## CaMg2Bi2 [P-3m1]
PBEsol results
lowest optical phonon at the zone centre (negative if imaginary): 57.59 cm⁻¹
mean lattice thermal conductivity at 300 K: 3.839 W/(m K)
lattice thermal conductivity across the c axis at 300 K: 3.773 W/(m K)
lattice thermal conductivity along the c axis at 300 K: 3.971 W/(m K)
mean lattice thermal conductivity at 300 K with a single isotope of each element: 3.857 W/(m K)
experiment: thermal conductivity = 2.9 W/(m K) (polycrystal, 302 K, less the electrons' part), thermal conductivity = 2.91 W/(m K) (polycrystal, 295 K, less the electrons' part, measured total less Wiedemann-Franz electronic part)

## GaInNAs [R3m]
PBEsol results
lowest optical phonon at the zone centre (negative if imaginary): 47.27 cm⁻¹

## cubic SnMg2, -1% equibiaxial strain in (001)
PET-OMat-S (machine-learned potential) results
lowest optical phonon at the zone centre (negative if imaginary): 178.1 cm⁻¹

## rock-salt HfN, +0.8% [110] uniaxial strain
r2SCAN results
lowest optical phonon at the zone centre (negative if imaginary): 485.6 cm⁻¹

## PtZrGe [F-43m]
PBEsol results
lowest optical phonon at the zone centre (negative if imaginary): 177.2 cm⁻¹
mean electronic relative permittivity: 17.29
long-wavelength refractive index (mean over directions): 4.158
birefringence (extraordinary less ordinary index): 0.000

## PtSe2, 2D sheet, under an in-plane biaxial strain of +3%
r2SCAN results
lowest optical phonon at the zone centre (negative if imaginary): 173.2 cm⁻¹

## WSiC2 [P3m1], +2.25% biaxial (0001) strain at constant perpendicular cell length
PBEsol results
lowest optical phonon at the zone centre (negative if imaginary): 152.6 cm⁻¹

## hexagonal diamond Si [P6_3/mmc]
LAK results
lowest optical phonon at the zone centre (negative if imaginary): 101.4 cm⁻¹

## Hf2TiNbN4 [I-4m2]
SevenNet-l3i5 (machine-learned potential) results
lowest optical phonon at the zone centre (negative if imaginary): 112.6 cm⁻¹

## TaHf2C2N [P-3m1]
r2SCAN results
lowest optical phonon at the zone centre (negative if imaginary): 101.5 cm⁻¹

## CuRhRuTa [P4mm]
PET-OMat-S (machine-learned potential) results
lowest optical phonon at the zone centre (negative if imaginary): 96.77 cm⁻¹

## WBeO4 [F-43m]
PBEsol results
lowest optical phonon at the zone centre (negative if imaginary): 32.72 cm⁻¹
mean electronic relative permittivity: 2.457
long-wavelength refractive index (mean over directions): 1.567
birefringence (extraordinary less ordinary index): 0.000